BiAsO4 (I41/a) by GGA-PBEsol => lowest Γ-point phonon frequency excluding acoustic modes (imaginary reported as negative) 81.41 cm-1, mean coefficient of linear thermal expansion at T = 300 K 9.055 ppm/°C, Grüneisen parameter at 300 K 1.491, heat capacity at 300 K under constant pressure 116.64 J/(mol K), standard entropy at 298.15 K 132.24 J/(mol K); vs lab value: BiAsO4 (phase not stated): heat capacity = 121.12 J/(mol K) (298.15 K), standard entropy = 168.07 J/(mol K) (298.15 K)
Ni2LiP2 (No. 139) by PET-OMAD-S (machine-learned potential) => lowest Γ-point phonon frequency excluding acoustic modes (imaginary reported as negative) 155.8 cm-1, mean coefficient of linear thermal expansion at T = 300 K 13.12 ppm/°C, Grüneisen parameter at 300 K 1.710, heat capacity at 300 K under constant pressure 111.65 J/(mol K), standard entropy at 298.15 K 124.30 J/(mol K)
Al2CO (No. 115) by r²SCAN => lowest Γ-point phonon frequency excluding acoustic modes (imaginary reported as negative) 309.9 cm-1, mean coefficient of linear thermal expansion at T = 300 K 5.146 ppm/°C, Grüneisen parameter at 300 K 0.998, heat capacity at 300 K under constant pressure 65.96 J/(mol K), standard entropy at 298.15 K 49.12 J/(mol K)
Ca2SrSe3 (No. 164) by PET-OMAD-S (machine-learned potential) => lowest Γ-point phonon frequency excluding acoustic modes (imaginary reported as negative) 84.97 cm-1, mean coefficient of linear thermal expansion at T = 300 K 16.06 ppm/°C, linear thermal expansivity normal to the c-axis at 300 K 16.03 ppm/°C, c-axis coefficient of thermal expansion (CTE) at 300 K 16.11 ppm/°C, Grüneisen parameter at 300 K 1.547, heat capacity at 300 K under constant pressure 147.18 J/(mol K)
MoNb2Si6 (No. 21) by GGA-PBEsol => lowest Γ-point phonon frequency excluding acoustic modes (imaginary reported as negative) 155.8 cm-1, mean coefficient of linear thermal expansion at T = 300 K 6.946 ppm/°C, Grüneisen parameter at 300 K 1.596, heat capacity at 300 K under constant pressure 196.38 J/(mol K), standard entropy at 298.15 K 188.46 J/(mol K)
NiAs-type IrSb by r²SCAN => lowest Γ-point phonon frequency excluding acoustic modes (imaginary reported as negative) 48.81 cm-1, mean coefficient of linear thermal expansion at T = 300 K 9.299 ppm/°C, linear thermal expansivity normal to the c-axis at 300 K 13.65 ppm/°C, c-axis coefficient of thermal expansion (CTE) at 300 K 0.599 ppm/°C, Grüneisen parameter at 300 K 2.396, heat capacity at 300 K under constant pressure 49.92 J/(mol K)
ordered Ta0.5Nb0.5As (No. 44) by r²SCAN => lowest Γ-point phonon frequency excluding acoustic modes (imaginary reported as negative) 132.8 cm-1, mean coefficient of linear thermal expansion at T = 300 K 6.206 ppm/°C, Grüneisen parameter at 300 K 1.514, heat capacity at 300 K under constant pressure 46.46 J/(mol K), standard entropy at 298.15 K 57.84 J/(mol K)
AlZr2Sc (No. 123) by PET-OMAD-S (machine-learned potential) => lowest Γ-point phonon frequency excluding acoustic modes (imaginary reported as negative) 109.2 cm-1, mean coefficient of linear thermal expansion at T = 300 K 5.540 ppm/°C, Grüneisen parameter at 300 K 0.724, heat capacity at 300 K under constant pressure 94.32 J/(mol K), standard entropy at 298.15 K 133.40 J/(mol K)
Rh3V (No. 221) by GGA-PBEsol => lowest Γ-point phonon frequency excluding acoustic modes (imaginary reported as negative) 135.4 cm-1, mean coefficient of linear thermal expansion at T = 300 K 8.202 ppm/°C, Grüneisen parameter at 300 K 2.377, heat capacity at 300 K under constant pressure 96.64 J/(mol K), standard entropy at 298.15 K 119.40 J/(mol K)
ordered In0.5Al0.5N (No. 25) by r²SCAN => lowest Γ-point phonon frequency excluding acoustic modes (imaginary reported as negative) 81.87 cm-1, mean coefficient of linear thermal expansion at T = 300 K 3.026 ppm/°C, Grüneisen parameter at 300 K 0.696, heat capacity at 300 K under constant pressure 34.84 J/(mol K), standard entropy at 298.15 K 33.60 J/(mol K)
BeSiSb2 (I-42d) by PET-OMAD-S (machine-learned potential) => lowest Γ-point phonon frequency excluding acoustic modes (imaginary reported as negative) 80.86 cm-1, mean coefficient of linear thermal expansion at T = 300 K 3.727 ppm/°C, Grüneisen parameter at 300 K 0.448, heat capacity at 300 K under constant pressure 85.48 J/(mol K), standard entropy at 298.15 K 115.28 J/(mol K)
A15 RhNb3 by GGA-PBEsol => lowest Γ-point phonon frequency excluding acoustic modes (imaginary reported as negative) 108.4 cm-1, mean coefficient of linear thermal expansion at T = 300 K 5.696 ppm/°C, Grüneisen parameter at 300 K 1.555, heat capacity at 300 K under constant pressure 97.64 J/(mol K), standard entropy at 298.15 K 133.36 J/(mol K)
Zr3HfN (No. 221) by GGA-PBEsol => lowest Γ-point phonon frequency excluding acoustic modes (imaginary reported as negative) 141.6 cm-1, mean coefficient of linear thermal expansion at T = 300 K 5.845 ppm/°C, Grüneisen parameter at 300 K 1.246, heat capacity at 300 K under constant pressure 114.65 J/(mol K), standard entropy at 298.15 K 156.80 J/(mol K)
monoclinic CaC2-II by GGA-PBEsol => lowest Γ-point phonon frequency excluding acoustic modes (imaginary reported as negative) 88.62 cm-1, mean coefficient of linear thermal expansion at T = 300 K 16.89 ppm/°C, Grüneisen parameter at 300 K 1.259, heat capacity at 300 K under constant pressure 60.84 J/(mol K), standard entropy at 298.15 K 68.52 J/(mol K); vs lab value: CaC2 (I4/mmm): heat capacity = 62.72 J/(mol K) (single crystal, 298 K), standard entropy = 69.96 J/(mol K) (298 K); CaC2 (cubic, Fm-3m): linear thermal expansion coefficient = 10.1 10⁻⁶/K
LiPtGa2 (Fm-3m) by GGA-PBEsol => lowest Γ-point phonon frequency excluding acoustic modes (imaginary reported as negative) 136.1 cm-1, mean coefficient of linear thermal expansion at T = 300 K 15.39 ppm/°C, Grüneisen parameter at 300 K 2.013, heat capacity at 300 K under constant pressure 95.12 J/(mol K), standard entropy at 298.15 K 136.16 J/(mol K)
ilmenite SnCdO3 (No. 148) by GGA-PBEsol => lowest Γ-point phonon frequency excluding acoustic modes (imaginary reported as negative) 104.2 cm-1, mean coefficient of linear thermal expansion at T = 300 K 7.428 ppm/°C, Grüneisen parameter at 300 K 1.219, heat capacity at 300 K under constant pressure 100.85 J/(mol K), standard entropy at 298.15 K 110.80 J/(mol K)
cotunnite-type CaH2 (No. 62) by GGA-PBEsol => lowest Γ-point phonon frequency excluding acoustic modes (imaginary reported as negative) 126.9 cm-1, mean coefficient of linear thermal expansion at T = 300 K 14.09 ppm/°C, Grüneisen parameter at 300 K 1.140, heat capacity at 300 K under constant pressure 38.70 J/(mol K), standard entropy at 298.15 K 35.13 J/(mol K); vs lab value: heat capacity = 41 J/(mol K) (298.15 K), standard entropy = 41.4 J/(mol K) (298.15 K)
TiSi2-type Al2Ru by GGA-PBEsol => lowest Γ-point phonon frequency excluding acoustic modes (imaginary reported as negative) 133.1 cm-1, mean coefficient of linear thermal expansion at T = 300 K 8.051 ppm/°C, Grüneisen parameter at 300 K 1.670, heat capacity at 300 K under constant pressure 65.04 J/(mol K), standard entropy at 298.15 K 65.34 J/(mol K); vs lab value: heat capacity = 62.01 J/(mol K) (orthorhombic TiSi2 type, ceramic, 300 K, laser flash)
NiSb2 (Pnnm) by r²SCAN => lowest Γ-point phonon frequency excluding acoustic modes (imaginary reported as negative) 88.39 cm-1, mean coefficient of linear thermal expansion at T = 300 K 10.13 ppm/°C, Grüneisen parameter at 300 K 1.541, heat capacity at 300 K under constant pressure 73.14 J/(mol K), standard entropy at 298.15 K 108.06 J/(mol K)
CuHg2AlS4 (I-4) by r²SCAN => lowest Γ-point phonon frequency excluding acoustic modes (imaginary reported as negative) 35.71 cm-1, mean coefficient of linear thermal expansion at T = 300 K 6.754 ppm/°C, Grüneisen parameter at 300 K 0.834, heat capacity at 300 K under constant pressure 181.76 J/(mol K), standard entropy at 298.15 K 280.72 J/(mol K)
alpha-CdSO4 (No. 31) by GGA-PBEsol => lowest Γ-point phonon frequency excluding acoustic modes (imaginary reported as negative) 61.81 cm-1, mean coefficient of linear thermal expansion at T = 300 K 9.009 ppm/°C, Grüneisen parameter at 300 K 0.643, heat capacity at 300 K under constant pressure 102.30 J/(mol K), standard entropy at 298.15 K 127.02 J/(mol K); vs lab value: heat capacity = 99.6 J/(mol K) (orthorhombic), standard entropy = 123 J/(mol K) (orthorhombic, 298 K)
BiAuSrBa (No. 216) by PET-OMAD-S (machine-learned potential) => lowest Γ-point phonon frequency excluding acoustic modes (imaginary reported as negative) 33.91 cm-1, mean coefficient of linear thermal expansion at T = 300 K 25.15 ppm/°C, Grüneisen parameter at 300 K 2.134, heat capacity at 300 K under constant pressure 103.52 J/(mol K), standard entropy at 298.15 K 227.64 J/(mol K)
chalcopyrite GaCuSe2 by GGA-PBEsol => lowest Γ-point phonon frequency excluding acoustic modes (imaginary reported as negative) 63.83 cm-1, mean coefficient of linear thermal expansion at T = 300 K 7.777 ppm/°C, Grüneisen parameter at 300 K 0.905, heat capacity at 300 K under constant pressure 95.00 J/(mol K), standard entropy at 298.15 K 144.84 J/(mol K); vs lab value: linear thermal expansion coefficient = 5 10⁻⁶/K (chalcopyrite, along c)
Ni2NbSi2 (No. 139) by r²SCAN => lowest Γ-point phonon frequency excluding acoustic modes (imaginary reported as negative) 158.2 cm-1, mean coefficient of linear thermal expansion at T = 300 K 8.135 ppm/°C, Grüneisen parameter at 300 K 1.794, heat capacity at 300 K under constant pressure 110.20 J/(mol K), standard entropy at 298.15 K 121.60 J/(mol K)